According to PBEsol, a (010)-oriented slab of TiNiCu2 (slab thickness of about 8 Å, indexed in the ordered cell, Cu atoms nearest the surface replaced with Co) has a net spin moment of 0.1 μB/atom. At the r²SCAN+rVV10 level, trigonal PuMg2Sb2 (P-3m1) shows a net spin moment of 1.2 μB/atom. According to r2SCAN, monoclinic Fe2RhAl3 (C2/m) has a net spin moment of 0.0 μB/atom. According to r2SCAN, cubic Ni21Zn2B6 (Fm-3m) has a net spin moment of 0.0 μB/atom. According to r2SCAN, tetragonal Y5ZnIn4 (P4/mmm) has a net spin moment of 0.0 μB/atom. According to r2SCAN, trigonal CaCePd2P2 (P-3m1) has a net spin moment of 0.0 μB/atom. At the r2SCAN level, monoclinic Y2AgCuO4 (C2/m) shows a net spin moment of 0.0 μB/atom. At the r2SCAN level, cubic EuPd3S4 (Pm-3n) shows a net spin moment of 0.8 μB/atom. In experiments on EuPd3S4 (Pm-3), the saturation moment per atom is 0.4625 μB (in a saturating field, magnetisation below 3 K). At the r²SCAN+U+rVV10 level, tetragonal Li2FeI4 (P-42m) shows a net spin moment of 0.0 μB/atom. At the r²SCAN+U level, Mg2Mo3O8 (P63mc) shows a net spin moment of 0.0 μB/atom. According to r2SCAN, orthorhombic Ti3FeIr2Ga2Al (Amm2) has a net spin moment of 0.2 μB/atom. At the r2SCAN level, spinel MgRh2O4 (Fd-3m) shows a net spin moment of 0.0 μB/atom.